Simulation summary

When tetragonal intermetallic RhCuAl₂ [#123] is calculated with r²SCAN (remark: without LO-TO splitting), the maximum zone-center phonon frequency (no LO-TO splitting) is 376 cm-1.
We ran HSE on orthorhombic PbO (lead oxide) [#57] (remark: without LO-TO splitting) and found that its maximum zone-center phonon frequency (no LO-TO splitting) is 478 cm-1.
When orthorhombic K₂TiS₃ (potassium titanium sulfide) [#63] is calculated with r²SCAN (remark: without LO-TO splitting), the maximum zone-center phonon frequency (no LO-TO splitting) is 477 cm-1.
When TaW3 [Pm-3m] (on the lattice of TaCo3) is calculated with MACE-MPA-0 (machine-learned potential) (remark: without LO-TO splitting), the maximum zone-center phonon frequency (no LO-TO splitting) is 303 cm-1.
We ran PET-OMAD-S (machine-learned potential) on tetragonal SnSi₅ (tin silicide) [#119] (remark: without LO-TO splitting) and found that its maximum zone-center phonon frequency (no LO-TO splitting) is 472 cm-1.
We ran GGA-PBEsol on trigonal intermetallic Ru₂IrNi [#156] (remark: without LO-TO splitting) and found that its maximum zone-center phonon frequency (no LO-TO splitting) is 276 cm-1.
We ran GGA-PBEsol on trigonal TaVGe (tantalum vanadium germanide) [#156] (remark: without LO-TO splitting) and found that its maximum zone-center phonon frequency (no LO-TO splitting) is 298 cm-1.
We ran GGA-PBEsol on CuAg2Sn [Fm-3m] (remark: without LO-TO splitting) and found that its maximum zone-center phonon frequency (no LO-TO splitting) is 148 cm-1.
When rhombohedral TaSiGe₂ [#166] is calculated with GGA-PBEsol (remark: without LO-TO splitting), the maximum zone-center phonon frequency (no LO-TO splitting) is 270 cm-1.
When hcp Ti is calculated with PET-OMAD-S (machine-learned potential) (remark: without LO-TO splitting), the maximum zone-center phonon frequency (no LO-TO splitting) is 228 cm-1.
When rhombohedral ordered AlP₀.₂₅As₀.₇₅ [#160] is calculated with PET-OMat-S (machine-learned potential) (remark: without LO-TO splitting), the maximum zone-center phonon frequency (no LO-TO splitting) is 427 cm-1.
We ran optB88-vdW on TiPdGe [F-43m] (remark: without LO-TO splitting) and found that its maximum zone-center phonon frequency (no LO-TO splitting) is 235 cm-1.
We ran r²SCAN on cubic RbAgTa₂O₆ (rubidium silver tantalum oxide) [#225] (remark: without LO-TO splitting) and found that its maximum zone-center phonon frequency (no LO-TO splitting) is 921 cm-1.
We ran r²SCAN+rVV10 on rhombohedral ZrTaO₆B [#146] (remark: without LO-TO splitting) and found that its maximum zone-center phonon frequency (no LO-TO splitting) is 1190 cm-1.
We ran r²SCAN on yuanjiangite (SnAu) (remark: without LO-TO splitting) and found that its maximum zone-center phonon frequency (no LO-TO splitting) is 155 cm-1.
When CsCl-type LuAu is calculated with PET-OMAD-S (machine-learned potential) (remark: without LO-TO splitting), the maximum zone-center phonon frequency (no LO-TO splitting) is 80 cm-1.
We ran PET-OMat-S (machine-learned potential) on trigonal Al₃NP₂ [#156] (remark: without LO-TO splitting) and found that its maximum zone-center phonon frequency (no LO-TO splitting) is 658 cm-1.
We ran PBE+D3(BJ) on BN [F-43m] (-1.5% biaxial strain in the (001) plane) (remark: without LO-TO splitting) and found that its maximum zone-center phonon frequency (no LO-TO splitting) is 1081 cm-1. Experimentally, unstrained BN (zinc blende, F-43m) has a highest zone-centre phonon of 1055 cm⁻¹ (UV Raman).
When AlB2-type VB₂ is calculated with GGA-PBE (remark: without LO-TO splitting), the maximum zone-center phonon frequency (no LO-TO splitting) is 920 cm-1.
When orthorhombic Au₂LiPS₄ [#23] is calculated with r²SCAN+D4 (remark: without LO-TO splitting), the maximum zone-center phonon frequency (no LO-TO splitting) is 536 cm-1.
When fluorite-type Ga₂Pt (+2.25% shear strain between [110] and [001]) is calculated with r²SCAN (remark: without LO-TO splitting), the maximum zone-center phonon frequency (no LO-TO splitting) is 168 cm-1.
We ran r²SCAN on tetragonal BiLaO₂Se [#107] (remark: without LO-TO splitting) and found that its maximum zone-center phonon frequency (no LO-TO splitting) is 434 cm-1.
When cubic Tl₃TaO₄ (thallium tantalum oxide) [#217] is calculated with GGA-PBEsol (remark: without LO-TO splitting), the maximum zone-center phonon frequency (no LO-TO splitting) is 798 cm-1.
We ran PET-MAD-S 1.6 (machine-learned potential) on tetragonal Nb₂VCN₂ [#139] (remark: without LO-TO splitting) and found that its maximum zone-center phonon frequency (no LO-TO splitting) is 787 cm-1.
When gamma-AlTi [#123] (+3% biaxial strain in the (001) plane, other dimensions held) is calculated with GGA-PBEsol (remark: without LO-TO splitting), the maximum zone-center phonon frequency (no LO-TO splitting) is 281 cm-1.
When rock-salt TiC (+1.12% shear strain between [110] and [001]) is calculated with MACE-MPA-0 (machine-learned potential) (remark: without LO-TO splitting), the maximum zone-center phonon frequency (no LO-TO splitting) is 461 cm-1.
We ran GGA-PBEsol on zinc-blende AlAs (remark: without LO-TO splitting) and found that its maximum zone-center phonon frequency (no LO-TO splitting) is 353 cm-1. As measured, it has a highest zone-centre phonon of 363 cm⁻¹ (zinc blende, Raman).
We ran GFN1-xTB (tight binding) on zinc-blende InP (+2% uniaxial strain along [111]) (remark: without LO-TO splitting) and found that its maximum zone-center phonon frequency (no LO-TO splitting) is 330 cm-1. Experiment gives unstrained InP (zinc blende (B3), F-43m) a highest zone-centre phonon of 306.9 cm⁻¹ (confocal micro-Raman).
We ran LDA on NiRu2 [Immm] (remark: without LO-TO splitting) and found that its maximum zone-center phonon frequency (no LO-TO splitting) is 264 cm-1.
We ran PBE+D3(BJ) on hexagonal ReMoS₂Se₂ [#187] (remark: without LO-TO splitting) and found that its maximum zone-center phonon frequency (no LO-TO splitting) is 448 cm-1.
When In3BSb4 [P-43m] is calculated with LDA (remark: without LO-TO splitting), the maximum zone-center phonon frequency (no LO-TO splitting) is 451 cm-1.
When tetragonal ordered Hf₀.₂₅Zr₀.₂₅Ti₀.₅N [#123] is calculated with MACE-MPA-0 (machine-learned potential) (remark: without LO-TO splitting), the maximum zone-center phonon frequency (no LO-TO splitting) is 553 cm-1.